[r2SCAN+U] Sr4EuCl10 (space group I4/mmm): magnetic ordering (Curie) temperature = 0.73 K, TMF = 1.7 K, Curie-Weiss temperature θCW = 1.7 K, magnon bandwidth = 0.24 meV
[r2SCAN] orthorhombic Mg3Cs4H10 (space group Cmce), at 300 K: lattice thermal conductivity (kL) = 1.9 W/m·K, lattice thermal conductivity κ_pure of isotopically pure material = 2.0 W/m·K, lattice thermal conductivity at a grain size of 100 nm = 1.3 W/m·K, lattice thermal diffusivity = 1.4 mm²/s, constant-volume volumetric heat capacity ρc_v = 1.34 MJ/(m³ K), anharmonic linewidth/frequency (heat-capacity-weighted, %) = 3.5
[r2SCAN+rVV10] monoclinic C8HKN4O2 (space group P2_1/c): mean Bader effective charge QB of K = 0.90 e, mean Bader effective charge QB of C = 0.78 e, mean Bader effective charge QB of O = -1.22 e, mean Bader effective charge QB of N = -1.30 e, mean Bader effective charge QB of H = 0.51 e
[r2SCAN with HSE06 band edges] tetragonal ordered Cd0.5Zn0.5S (space group P-4m2), Ni_Zn defect: emission linewidth at 300 K for electron capture by the +1 charge state = 0.33 eV
[r2SCAN+rVV10] monoclinic IrRhBa6 (space group C2/m): stiffness coefficient c44 = 5.9 GPa, stiffness coefficient c55 = 13.9 GPa, stiffness coefficient c66 = 6.3 GPa, stiffness coefficient c15 = -3.0 GPa, stiffness coefficient c25 = 0.1 GPa, stiffness coefficient c35 = -0.6 GPa
[r2SCAN+rVV10] triclinic ScKGe2Br8 (space group P-1): hole effective mass at 22° from the a axis = 1.8 m0, hole effective mass at 24° from the normal to the ac plane = 2.9 m0, hole mass along an axis tilted 19° from [101] = 10 m0
[r2SCAN, against HSE06's band edges] orthorhombic Zn2SiO4 (space group Pbca), B_Si defect: donor transition level below the conduction band minimum = 3.98 eV
[r2SCAN+rVV10] orthorhombic AlSbSe3 (space group Cmc2_1): exfoliation energy (E_exf) = 19.7 meV Å⁻², E_exfol/atom = 99 meV atom⁻¹, exfoliation energy for a more favorable stacking order = 21.3 meV Å⁻²
[r2SCAN] orthorhombic NpO2Cl2 (space group Pnma), Mössbauer hyperfine parameters of 237Np: Np IS vs. NpAl2 = -40 mm/s
[r2SCAN+rVV10] elpasolite CrNaK2F6, (110)-oriented surface, 11.7 Å film: largest on-site spin moment = 2.539 μB
[r2SCAN] theta-Al2O3 (space group C2/m): average volume per atom = 9.4 Å³ per atom [measured: volume = 9.37 Å³/atom (diffraction)]
[r2SCAN] Th2In (space group I4/mcm): imaginary part of the interband dielectric function at 3 eV = 8.9, imaginary part of the interband dielectric function at 5 eV = 5.2